Calculated properties

| compound | symmetry | theory | theoretical E_gap [eV] | measured |
|---|---|---|---|---|
| α-BaZn2As2 | Pnma | HSE06 | 0.8 | BaZn2As2 (tetragonal ThCr2Si2-type (beta), I4/mmm): band gap = 0.23 eV (ceramic, four-probe dc conductivity) |